Experimental results

By experiment, one obtains for C6H14N4O6 (P21/c, along b, 295 K) a linear thermal expansion coefficient of 24 10⁻⁶/K.
Measurements on TiB2 (P6/mmm, in the basal plane, 300 to 1073 K) yield a linear thermal expansion coefficient of 6.35 10⁻⁶/K.